When Mg<sub>2</sub>CoV<sub>2</sub>O<sub>8</sub> in Cmce is calculated with r2SCAN+U, the mean phonon frequency ⟨ω⟩ for Mg atoms is 316 cm⁻¹, the mean phonon frequency ⟨ω⟩ for Co atoms is 200 cm⁻¹, the mean phonon frequency ⟨ω⟩ for V atoms is 416 cm⁻¹ and the mean phonon frequency ⟨ω⟩ for O atoms is 454 cm⁻¹.
When KNa<sub>2</sub>TlCl<sub>4</sub> in P2/m is calculated with r2SCAN+rVV10, the electron DOS mass m<sub>de</sub> is 0.98 m_0, the conduction-band effective DOS at 300 K is 2.4e+19 cm^-3, the ΔE to next CB is 1.04 eV, the hole mass is 1.6 m_0, the m<sub>h</sub>* (DOS) is 3.1 m_0 and the effective density of states in the valence band at 300 K is 1.4e+20 cm^-3.
When HgSnSe in P3m1 is calculated with LDA, the lowest zone-centre optic mode frequency (negative when imaginary) is 78.70 cm⁻¹.
When C10H8Cl4N2Re in Pc is calculated with r2SCAN+rVV10, the principal component of the electric field gradient at the rhenium site is -4.70 ×10²¹ V/m², the quadrupole asymmetry parameter for rhenium is 0.93, the magnitude of e²qQ/h at the Re site is 220 MHz and the highest zero-field quadrupole resonance frequency of the Re nuclei is 59.0 MHz.
We ran r²SCAN on CeHf<sub>3</sub>O<sub>8</sub> in P1 and found that its temperature derivative of the conduction band minimum energy at 300 K without thermal expansion is 0.00 meV/K, its CBM ZPR (fixed lattice) is -542 meV and its phonon-induced CBM shift at T = 300 K in a fixed cell is -550 meV.
Experiment gives NaCu3F7 (C2/c) a volume of 12.06 Å³/atom (diffraction). We ran r2SCAN+U+rVV10 on NaCu3F7 in C2/c and found that its volume is 12 Å³ per atom.
When Ga<sub>4</sub>P<sub>2</sub>AsSb in P3m1 is calculated with PET-OMat-S (machine-learned potential) (remark: without LO-TO splitting), the highest optical phonon frequency at Γ is 338 cm⁻¹.
We ran r²SCAN on a substitutional antimony impurity at the niobium site (SbNb) (site 2 of 2) in Nb<sub>3</sub>SnS<sub>6</sub> in P6<sub>3</sub>22 (on 1 of 12 sublattice sites) and found that its density of states within about 0.4 eV of the Fermi energy is 0.315 states/eV per atom.
When LaIrGa4 in Cmcm is calculated with r²SCAN, the interband ε<sub>2</sub> at 3 eV is 13 and the interband ε<sub>2</sub> at 5 eV is 8.2.
When the (110) facet of BC8 Si (slab thickness 4.7 Å, H-passivated) is calculated with PBEsol, the surface electron affinity (EA) is 3.0 eV.
We ran r2SCAN+rVV10 on Cd<sub>4</sub>BeTe<sub>5</sub> in I-4 and found that its principal component of the electric field gradient at the cadmium site is 2.18 ×10²¹ V/m², its quadrupole asymmetry parameter for cadmium is 0.47, its principal component of the electric field gradient at the beryllium site is 0.008 ×10²¹ V/m², its quadrupole asymmetry parameter for beryllium is 0.00, its magnitude of e²qQ/h at the Be site is 0.0097 MHz and its highest zero-field quadrupole resonance frequency of the Be nuclei is 0.0049 MHz.
We ran HSE06 on the Sr 3d5/2 core level of NZP-type SrZr<sub>4</sub>(PO<sub>4</sub>)<sub>6</sub> and found that its binding energy relative to the valence band maximum is 130.40 eV.
When cubic BaNbO<sub>3</sub>(110) on an orthorhombic AlInN<sub>2</sub>(100) [wurtzite (11-20)] substrate is calculated with r2SCAN+rVV10, the shortest nearest-neighbour distance across the interface is 1.80 Å and the interface dipole barrier is -1.24 eV.
When As<sub>3</sub>P in P-3m1 is calculated with HSE06+D3(BJ), the volume is 21 Å³ per atom.
We ran OFR2 on RuNi<sub>2</sub>Cu in P-6m2 (-2.25% uniaxial deformation along [1-100]) and found that its density of states within about 0.2 eV of the Fermi energy is 1.077 states/eV per atom and its mean carrier speed at the Fermi energy is 3.188 10⁵ m/s.
We ran r2SCAN+SOC on FeIr<sub>7</sub> in Fm-3m (remark: not the ground state; doubtful) and found that its density of states within about 0.2 eV of the Fermi energy is 0.793 states/eV per atom.
When BaGeSi3O9 in P-6c2 is calculated with r²SCAN, the mean Bader charge on barium atoms is 1.71 e, the mean Bader charge on germanium atoms is 2.68 e, the mean Bader charge on silicon atoms is 3.33 e and the mean Bader charge on oxygen atoms is -1.60 e.
We ran r2SCAN+rVV10 on Pd<sub>7</sub>Hf<sub>2</sub>Ta<sub>2</sub>Se<sub>12</sub> in C2/m (without spin polarization) and found that its volume is 21 Å³ per atom.
When a selenium monovacancy (VSe) in Cu<sub>2</sub>InAlSe<sub>4</sub> in I-4 (at the chemical potential limit most favorable to the defect) is calculated with r2SCAN with HSE06 band edges, the E<sub>form</sub> (E<sub>F</sub> at midgap) is 1.88 eV.
We ran PBEsol+DMFT on Fe<sub>2</sub>Co<sub>3</sub>PtNi<sub>2</sub> in Cmmm and found that its largest persistent d-electron local moment in the paramagnet is 2.337 μB and its largest instantaneous d-electron local moment is 2.650 μB.
We ran r2SCAN+rVV10 on hexagonal Ta<sub>4</sub>AlC<sub>3</sub>(0001) on a rhombohedral FeBO<sub>3</sub>(0001) substrate and found that its shortest nearest-neighbour distance across the interface is 1.74 Å and its interface dipole barrier is -1.86 eV.
We ran r²SCAN on Ag<sub>5</sub>In<sub>2</sub>O<sub>6</sub> in P-31m and found that its principal component of the electric field gradient at the indium site is 1.43 ×10²¹ V/m², its quadrupole asymmetry parameter for indium is 0.00, its magnitude of e²qQ/h at the In site is 26.7 MHz, its highest zero-field quadrupole resonance frequency of the In nuclei is 4.45 MHz, its principal component of the electric field gradient at the oxygen site is 5.75 ×10²¹ V/m² and its quadrupole asymmetry parameter for oxygen is 0.02.
When ZnAu<sub>2</sub>Al in P4/mmm is calculated with HSE06, the volume is 16 Å³ per atom.
When the (11-20) facet of NaLi<sub>4</sub>NBr<sub>2</sub> in R-3m (5.7 Å thick film) is calculated with HSE06, the surface energy is 0.2 J/m^2.
We ran r2SCAN with HSE06 band edges on SrGe<sub>2</sub>P<sub>2</sub> in P4<sub>2</sub>mc and found that its p-type pinning energy E<sub>pin</sub>(p) − E<sub>VBM</sub> is 0.17 eV and its n-type doping limit below the CBM is 0.27 eV.
We ran r2SCAN with hybrid band edges on amorphous AlLaO3 on 4H-SiC (remark: a learned potential made the glass; this method failed a lab check: barrier for electrons) and found that its conduction band offset (CBO, AlLaO<sub>3</sub> relative to 4H-SiC) is 0.792 eV.
We ran r²SCAN on Ba<sub>2</sub>AuGa<sub>5</sub> in Cmcm and found that its DOS(E<sub>F</sub>) (with SOC) is 0.40 per eV per atom.
We ran r²SCAN on NaLaGa<sub>4</sub> in P-6m2 and found that its principal component of the electric field gradient at the sodium site is 0.07 ×10²¹ V/m², its quadrupole asymmetry parameter for sodium is 0.00, its magnitude of e²qQ/h at the Na site is 0.176 MHz, its highest zero-field quadrupole resonance frequency of the Na nuclei is 0.088 MHz, its principal component of the electric field gradient at the lanthanum site is 3.05 ×10²¹ V/m² and its quadrupole asymmetry parameter for lanthanum is 0.00.
We ran r2SCAN+rVV10 on body-centered cubic Mo(110) on a λ-LaBO<sub>3</sub>(100) substrate (remark: this method failed a lab check: work of separation) and found that its ideal work of separation (W<sub>sep</sub>) is 1.58 J/m^2.
When the (100) facet of NaZn(SO<sub>4</sub>)F in C2/c is calculated with r2SCAN+U, the valence band maximum below the vacuum level is 7.6 eV.
When Ba<sub>2</sub>CaSb<sub>2</sub> in P2<sub>1</sub>/c is calculated with r2SCAN+rVV10, the E<sub>f</sub> is -1.3 eV per atom.
Experiment gives Y3Al5O12 (Ia-3d) an optical gap of 6.2 eV (garnet, approximate, ultraviolet absorption). We ran r2SCANh on yttrium aluminum garnet (Y<sub>3</sub>Al<sub>5</sub>O<sub>12</sub>) (r²SCAN-relaxed geometry) and found that its computed band gap E<sub>g</sub> is 6.0 eV.